DFT results

crystal & symmetry & experimental value & theory & result \\
\hline
α-MoB & - & - & r²SCAN & plasma energy ħω_p along a 5.9 eV; c-axis plasma frequency 4.8 eV \\
orthorhombic Sc₂SiS & Cmcm, #63 & - & r²SCAN & plasma energy ħω_p along a 2.8 eV; b-axis plasma energy 2.7 eV; c-axis plasma frequency 3.5 eV \\
orthorhombic Lu₃BC₃ & Cmcm, #63 & - & r²SCAN & plasma energy ħω_p along a 2.1 eV; b-axis plasma energy 2.0 eV; c-axis plasma frequency 2.1 eV \\
HfTa3C4 & Pm-3m & - & r²SCAN & plasma energy ħω_p 7.4 eV; r.m.s. band velocity at the Fermi level 0.93 ×10⁶ m/s; logarithmic average phonon frequency ω_log 21 meV; coupling-weighted RMS phonon energy 38 meV; EPC constant λ × second moment of the phonon energy ⟨ω²⟩ 1200 meV²; phonon energy at which the cumulative electron-phonon coupling λ(ω) reaches half its total 16 meV \\
L1₀-ordered AuAg & - & Au0.5Ag0.5 (alloy, Fm-3m): plasma energy = 9.02 eV (film, Drude term of a Drude plus two-critical-point model) & r²SCAN & plasma energy ħω_p 8.7 eV; r.m.s. band velocity at the Fermi level 1.40 ×10⁶ m/s; logarithmic average phonon frequency ω_log 9.8 meV; coupling-weighted RMS phonon energy 11 meV; EPC constant λ × second moment of the phonon energy ⟨ω²⟩ 24 meV²; phonon energy at which the cumulative electron-phonon coupling λ(ω) reaches half its total 9.8 meV \\
hexagonal CdTi₂C & P6₃/mmc, #194 & - & r²SCAN & plasma energy ħω_p 4.2 eV; r.m.s. band velocity at the Fermi level 0.48 ×10⁶ m/s; Fermi-level density of states g(EF) summed over spin 0.43 per eV per atom; Eliashberg coupling constant λ 0.23; transport electron-phonon coupling constant 0.27; median phonon energy weighted by α_tr²F(ω)/ω 25 meV \\
CsCl-type AuY & - & - & r²SCAN & plasma energy ħω_p 5.5 eV; r.m.s. band velocity at the Fermi level 0.73 ×10⁶ m/s; logarithmic average phonon frequency ω_log 5.7 meV; coupling-weighted RMS phonon energy 8.7 meV; EPC constant λ × second moment of the phonon energy ⟨ω²⟩ 45 meV²; phonon energy at which the cumulative electron-phonon coupling λ(ω) reaches half its total 5.0 meV \\
tetragonal Rh₄SrAs₂ & P4₂/mnm, #136 & - & r²SCAN & plasma energy ħω_p 3.9 eV; r.m.s. band velocity at the Fermi level 0.43 ×10⁶ m/s; logarithmic average phonon frequency ω_log 16 meV; coupling-weighted RMS phonon energy 18 meV; EPC constant λ × second moment of the phonon energy ⟨ω²⟩ 110 meV²; phonon energy at which the cumulative electron-phonon coupling λ(ω) reaches half its total 17 meV \\